Calculated properties

Task: estimate the DFT-r2SCAN result for hexagonal Sn2Ti6Sb [No. 189].
Answer: volume 19 Å³/atom

Q: What does DFT-r2SCAN give for monoclinic Ru2Sr6LiO12 [No. 12]?
A: The volume is 14 Å³/atom.

Task: estimate the PET-OMAD-S (machine-learned potential) result for orthorhombic AlHf7C2N2 [No. 25] (+1.5% biaxial strain in the (001) plane).
Answer: volume 15 Å³/atom

Q: What does r2SCAN+U give for orthorhombic UAgLiBr6 [No. 34]?
A: The volume is 30 Å³/atom.

Q: What does SevenNet-0+D3(BJ) (machine-learned potential) give for trigonal HfZr2Pb3O9 [No. 156]?
A: The volume is 15 Å³/atom.

Q: What does DFT-r2SCAN give for orthorhombic CuK2AsS4 [No. 70]?
A: The volume is 27 Å³/atom.

Q: What does r2SCAN+U+rVV10 give for C10H20MnO12 [P-1]?
A: The volume is 8 Å³/atom.
Experimentally, it has a volume of 8.99 Å³/atom (293 K, diffraction).

Task: estimate the DFT-r2SCAN result for cubic Al20V2Ca [No. 227].
Answer: volume 16 Å³/atom